Computed values

Ca1 Mn1 O4 Sn1 (#74) by r²SCAN+U => vibrational entropy (50 K) 8.4 J/(mol K), vibrational entropy (100 K) 33.6 J/(mol K), vibrational entropy (200 K) 92.4 J/(mol K), vibrational entropy (298 K) 143.5 J/(mol K), vibrational entropy (600 K) 251.3 J/(mol K), vibrational entropy (1000 K) 336.7 J/(mol K)
Rh2Co3 (I4/mmm), at 2 GPa by PBEsol+DMFT => electronic heat capacity coefficient γ 60.55 mJ/(mol K²)
Ce1 O6 U2 (#164) by r²SCAN+U => energy above hull 11 meV/atom, states at Fermi level 0.63 per eV per atom, unenhanced Sommerfeld coefficient 13.32 mJ/(mol K²), density 9.64 g/cm³, states at Fermi level with spin-orbit coupling 0.64 per eV per atom
Ba2GaGe (Amm2) by DFT-r2SCAN => energy above hull 33 meV/atom, cohesive energy 3.31 eV/atom, states at Fermi level 0.40 per eV per atom, unenhanced Sommerfeld coefficient 3.76 mJ/(mol K²), density 5.05 g/cm³
In2 Mg1 Se4 (#166) by r²SCAN+rVV10 => isochoric heat capacity (50 K) 65.1 J/(mol K), isochoric heat capacity (100 K) 119.7 J/(mol K), isochoric heat capacity (200 K) 156.8 J/(mol K), isochoric heat capacity (298 K) 165.9 J/(mol K), isochoric heat capacity (600 K) 172.2 J/(mol K), isochoric heat capacity (1000 K) 173.6 J/(mol K)
chalcopyrite CuGaSe2 by DFT-PBEsol => mean linear thermal expansion coefficient at 300 K 7.789 10⁻⁶/K, mean Grüneisen parameter at 300 K 0.905, heat capacity at constant pressure at 300 K 95.00 J/(mol K), entropy at 298.15 K 144.84 J/(mol K) [expt.: linear thermal expansion coefficient = 5.2 10⁻⁶/K (along c, 295 K)]
ordered CuIn0.5Al0.5Se2 (#121) by DFT-r2SCAN => vibrational entropy (50 K) 21.2 J/(mol K), vibrational entropy (100 K) 55.6 J/(mol K), vibrational entropy (200 K) 109.6 J/(mol K), vibrational entropy (298 K) 145.6 J/(mol K), vibrational entropy (600 K) 213.2 J/(mol K), vibrational entropy (1000 K) 263.6 J/(mol K)
melt-quenched amorphous Si30.4Sr8.1La4.3O21.2N36.1 by r²SCAN+rVV10 (remark: a learned potential made the glass) => vibrational entropy at 300 K 1.85 k_B per atom, zero-point energy 94.1 meV/atom